DFT results

Formula  Space group  Method  Volume at 300 K [Å³/atom]  Density at 300 K [g/cm³]  Static bulk modulus [GPa]  Bulk modulus at 0 K [GPa]  Bulk modulus at 300 K [GPa]  Heat capacity at constant pressure at 300 K [J/(mol K)]  measured
cubic ordered InSb0.75As0.25  P-43m  r2SCAN+rVV10  33.15  5.63  49  48  48  48.2  -
orthorhombic LaRhGe2  Cmcm  r2SCAN  20.90  7.69  106  104  102  98.4  -
1T-TiTe2  P-3m1  r2SCAN+rVV10  27.76  6.04  28  27  24  73.5  volume = 26.76 Å³/atom (diffraction), density = 6.26 g/cm³ (CdI2 type, X-ray diffraction), bulk modulus = 28.6 GPa (1T, CdI2-type trigonal, powder, high-pressure synchrotron XRD)
orthorhombic SrZrO3  Pnma  r2SCAN  14.03  5.37  160  156  154  104.0  volume = 13.79 Å³/atom (diffraction), density = 5.52 g/cm³ (theoretical (X-ray) density, alternative report), bulk modulus = 157 GPa (powder, quoted from McKnight et al. and Knight and Bull), heat capacity = 103.4 J/(mol K) (298 K)